DFT results

r2SCAN+DMFT at 600 K with a fixed double counting, paramagnetic run on cubic Rh4Fe3Sc (Im-3m), double counting: fixed, bands: r2scan, kelvin: 600 finished: paramagnet's gap by DMFT = 0.0 eV, paramagnet's largest lasting local moment along one axis by DMFT = 2.80 μB, largest instantaneous local moment along one axis by DMFT = 2.96 μB
r²SCAN run on hexagonal InCr4GeN2 (P-6m2) finished: electrons per atom (filled shells, Ge 4s) = 1.4, band centre from the Fermi level (filled shells, Ge 4s) = -8.90 eV, electrons per atom (filled shells, Ge 4p) = 2.9, band centre from the Fermi level (filled shells, Ge 4p) = -3.43 eV, electrons per atom (filled shells, N 2p) = 4.2, band centre from the Fermi level (filled shells, N 2p) = -5.78 eV
r²SCAN run on tetragonal ThLiNaF6 (P42nm) finished: volume = 14.6 Å³ per atom
DD-PBE0 run on orthorhombic AuRb4Br3 (Cmmm), in the unit cell of Cs4AuBr3 finished: calculated band gap = 5.10 eV
r²SCAN run on tetragonal RhRuTa6 (I4/mmm) finished: absorption of a small sphere in water (400 to 700 nm) = 13 μm²/μm³, absorption of a small sphere in water (700 to 1350 nm) = 3.6 μm²/μm³
r²SCAN run on double perovskite ScSr2SbO6(10-1) slab (P21/c), O termination above O and O, from the bulk band edges finished: surface ionization energy = 6.69 eV
HSE run on tetragonal Tc2SrK2O5F2 (I4/mmm) finished: calculated band gap = 2.60 eV
r2SCAN+rVV10 with HSE06 band edges run on Cu2MgSiS4(010)/Cu2CdSiTe4(103) heterojunction finished: valence offset (film less substrate) = -1.04 eV, conduction offset (film less substrate) = 0.929 eV
r²SCAN run on non-crystalline Ni64B36 (remark: a learned potential made the glass; not converged) finished: thermopower at 300 K = 3.5 μV/K
r2SCAN+rVV10 run on ScIn17N18 (R3m), (01-12) surface (remark: may be polar) finished: surface energy = 2.05 J/m²
HSE06 with spin–orbit coupling run on monoclinic PaRb2F7 (C2/c), p-type carriers (remark: The holes are so heavy that they may hop rather than move in bands, which the calculation assumes) finished: Seebeck coefficient at 900 K (doping 1e+18 per cm³) = 813 μV/K, Seebeck coefficient at 900 K (doping 1e+19 per cm³) = 615 μV/K, Seebeck coefficient at 900 K (doping 1e+20 per cm³) = 416 μV/K, Seebeck coefficient at 900 K (doping 1e+21 per cm³) = 216 μV/K
r²SCAN run on monoclinic Ga21Ni10Yb4 (C2/m) (remark: One compound that might be among its lowest competing phases, Yb2Ni5Ga5 (structure by analogy, space group Pm, with 36 atoms in its primitive cell), went uncalculated, so the energy above the hull may be too low) finished: energy above hull = 20 meV/atom
r2SCAN+rVV10 run on monoclinic AgLaSe2 (P21/c), temp. 300 K finished: median free path (heat carriers) = 18 nm, median speed (heat carriers) = 1.7 km/s, median lifetime (heat carriers) = 9.8 ps
r2SCAN+rVV10 run on tetragonal Ga2Se3 (gallium(III) selenide) (I41md) finished: electron effective mass = 0.45 electron masses
r2SCAN+rVV10 run on tetragonal In2AgAsTe2 (I-4m2) finished: hole mass (in the ab plane) = 0.38 m_e, hole mass (along c) = 0.60 m_e
GGA-PBEsol run on MgLu3O (Pmmm) finished: longitudinal speed of sound in a polycrystal = 3.652 km/s, transverse speed of sound in a polycrystal = 2.086 km/s, elastic Debye temperature = 251.6 K
r²SCAN run on tetragonal Hf3GeO8 (I-42m), one germanium and one hafnium atom with their lattice sites swapped, charge: 0 finished: energy to exchange two nearby atoms = 1.47 eV
r²SCAN run on monoclinic Sr2Cu(OH)6 (strontium hexahydroxocuprate(II)) (P21/c) finished: formation energy = -1.65 eV per atom
r²SCAN run on monoclinic InZr4N (P2/m) finished: mean Bader basin volume (Zr) = 19.4 Å³, mean Bader basin volume (In) = 27.5 Å³, mean Bader basin volume (N) = 12.4 Å³
r²SCAN run on C14 Laves phase Mg2Ba finished: volume = 33.9 Å³ per atom; vs measured: volume = 34.16 Å³/atom (diffraction)
HSE run on V2O3 (P21/c) finished: calculated least direct gap = 2.38 eV; vs measured: V2O3 (monoclinic, antiferromagnetic insulator, C2/c): band gap = 0.75 eV (single crystal, optical conductivity)
r²SCAN run on monoclinic La2Ti2O7 (lanthanum dititanate) (P21), at the r2SCAN+D4 geometry finished: electronic permittivity = 5.18
r2SCAN with HSE06 band edges run on tetragonal Be5Te3Se2 (I-4m2), Te self-interstitial (Te_i), defect formation energy minimized over growth conditions (remark: further charges may be stable) finished: formation energy with Fermi level at valence band top (charge +2) = 3.72 eV, formation energy with Fermi level at valence band top (charge +1) = 4.02 eV
r2SCAN+rVV10 run on tetragonal In2AuNi2(101) slab (P4/mbm), 12.0-Å-thick slab finished: density of states within about 0.2 eV of the Fermi level = 0.568 states/eV per atom